DFT results

Formula & Space group & Case & Functional & Remark & Result & lab value \\
\hline
OsHBrCl6 & P1 & - & r²SCAN+rVV10 & - & interlayer spacing in the crystal 5.25 Å; min. interlayer contact length 3.54 Å & - \\
Li$_5$Ni$_3$Sn$_2$O$_{10}$ & P$\bar{1}$ & - & r²SCAN+U & - & CBM effective mass 2.30 m_e & - \\
Sc$_3$ZnN & Pm$\bar{3}$m & - & RPA on RPBE's orbitals, for r²SCAN's lowest face & - & surface energy γ (RPA) 1.54 J m⁻² & - \\
Cu2HgSnSeS3 & Cm & N on S's site, site 2a at 0.89 0 0.77, in the growth that favours it most & r²SCAN with HSE06 band edges & - & midgap formation energy 3.18 eV & - \\
Zr$_4$CN$_3$ & R$\bar{3}$m & - & r2SCAN meta-GGA & - & mass per unit volume 7.05 g/cm3; energy above the convex hull of competing phases 14 meV atom⁻¹; cohesive energy E$_c$ 7.32 eV atom⁻¹; electronic density of states at the Fermi level N(E$_F$) 0.29 per eV per atom & - \\
MgHg$_4$Zn$_3$Te$_8$ & P3m1 & - & PET-MAD-S 1.6 (machine-learned potential) & - & bulk elastic modulus 41 GPa & - \\
triclinic CuWO$_4$ & - & based on the r2SCAN crystal structure & PBEsol with its own U and V & - & calculated E$_g$ 3.05 eV & band gap = 2.3 eV (triclinic, wolframite-related, 300 K, optical absorption) \\
CeYGeCl$_2$ & P3m1 & - & r²SCAN+rVV10 & - & magnetic moment per atom 0.00 Bohr magnetons per atom & - \\
zinc-blende ZnSe & - & - & r²SCANh & - & calculated widest DOS gap near the Fermi level E$_F$ 2.531 eV; calculated E$_{LUMO}$ − E$_{HOMO}$ 2.531 eV & band gap = 2.82 eV (zincblende, direct) \\
BaSrMg4 & F-43m & neutral Ba vacancy, 24-atom cell, from the pure elements & HSE06 hybrid DFT & doubtful: it includes the strain energy of another functional's geometry & formation energy E$_f$ 1.74 eV & - \\
In$_6$P$_4$AsSb & P3m1 & - & r2SCAN meta-GGA & - & frequency of the lowest Γ-point optical mode (negative values denote imaginary frequencies) 27.56 cm^-1; mean κ$_{lat}$ (T = 300 K) 13.93 W/(m K); κ$_L$ (⊥ c, 300 K) 16.45 W/(m K); directionally averaged lattice thermal conductivity at room temperature without isotope scattering 13.97 W/(m K) & - \\
TbH$_2$Br & R$\bar{3}$m & - & r²SCAN+rVV10 & - & rms thermal displacement of Tb atoms parallel to c at 298 K 0.092 Å; rms thermal displacement of Tb atoms normal to the c axis at 298 K 0.073 Å; rms thermal displacement of H atoms parallel to c at 298 K 0.167 Å; rms thermal displacement of H atoms normal to the c axis at 298 K 0.142 Å; rms thermal displacement of Br atoms parallel to c at 298 K 0.096 Å; rms thermal displacement of Br atoms normal to the c axis at 298 K 0.099 Å & - \\
C$_3$I$_3$N$_3$ & R$\bar{3}$c & external pressure of 4.5 GPa & HSE06+D3 & - & lattice parameter a 7.540 Å; lattice parameter c 20.02 Å; mass per unit volume 4.637 g/cm3; nearest-neighbor distance averaged over all atoms 1.571 Å; d$_{min}$(C–first shell) 1.325 Å; longest C–X distance (X = first-shell neighbor) 1.325 Å & - \\
Gd$_2$Mo$_3$O$_{12}$ & Pba2 & - & r2SCAN meta-GGA & - & vib. free energy (50 K) 68 meV atom⁻¹; vib. free energy (100 K) 65 meV atom⁻¹; vib. free energy (200 K) 53 meV atom⁻¹; vib. free energy (298 K) 32 meV atom⁻¹; vib. free energy (600 K) -66 meV atom⁻¹; vib. free energy (1000 K) -250 meV atom⁻¹ & - \\
Ni(001) on PbWO4(101) (scheelite structure) & - & - & r²SCAN+rVV10 & this method failed a lab check: a work of adhesion's change between two substrates & work of separation W$_{sep}$ 1.02 J m⁻²; W$_{adh}$ (upper limit 2 × metal surface energy) 1.02 J m⁻²; contact angle 131 degrees & - \\
RbKAgF6 & Cm & - & r2SCAN meta-GGA & - & rms atomic displacement of rubidium per Cartesian direction at 298 K 0.128 Å; rms atomic displacement of potassium per Cartesian direction at 298 K 0.159 Å; rms atomic displacement of silver per Cartesian direction at 298 K 0.110 Å; rms atomic displacement of fluorine per Cartesian direction at 298 K 0.155 Å & - \\
YH$_2$ (111) covered by ScRh$_3$ (111) & - & - & r²SCAN+rVV10 & - & work of separation W$_{sep}$ 2.65 J m⁻²; shortest film–substrate distance 1.70 Å; work function difference (ScRh$_3$ minus YH$_2$) 1.38 eV & - \\
Ga$_7$N$_2$P$_5$ & R3m & - & DFT (PBEsol) & - & frequency of the lowest Γ-point optical mode (negative values denote imaginary frequencies) 45.27 cm^-1 & - \\
C18H16Cl2N4O2S2 & P-1 & - & r²SCAN+rVV10 & - & G-modulus 7.4 GPa; elastic modulus 18.8 GPa; Poisson's ratio 0.27; mass per unit volume 1.65 g/cm3; K 12.2 GPa; A$_U$ 3.5 & - \\
Hf$_2$TaGe$_6$ & C222 & - & r2SCAN meta-GGA & - & 44 component of the elastic stiffness tensor in Voigt notation 86.6 GPa; 55 component of the elastic stiffness tensor in Voigt notation 91.8 GPa; 66 component of the elastic stiffness tensor in Voigt notation 112 GPa & - \\
amorphous InGaZnO4 & - & interstitial Cl & HSE06 hybrid DFT & this method failed its lab check; a learned potential made the glass & standard deviation over sites of the +1/0 transition level above the valence band edge 0.30 eV; standard deviation over sites of the 0/-1 transition level above the valence band edge 0.23 eV; standard deviation over sites of the +1/-1 transition level above the valence band edge 0.18 eV & - \\
C16H14F3N5O & P21 & - & r²SCAN+SOC & - & SOC-induced valence-band spin splitting 0.00 meV; conduction-band spin splitting 0.00 meV & - \\
CeMnCl6 & C2/m & - & r²SCAN+U+rVV10 & - & density of states effective mass of holes 3.0 m_e; valence-band effective DOS at room temperature 1.3e+20 per cm³; spacing between the uppermost valence band and the next one of like spin 0.36 eV; energy separation between the spin-up and spin-down valence-band maxima 0.82 eV & - \\
MgHf6Zr & Amm2 & - & r2SCAN meta-GGA & - & Hf 5d PDOS at E$_F$ (states/eV/Hf atom) 0.55; Zr 4d PDOS at E$_F$ (states/eV/Zr atom) 0.75 & - \\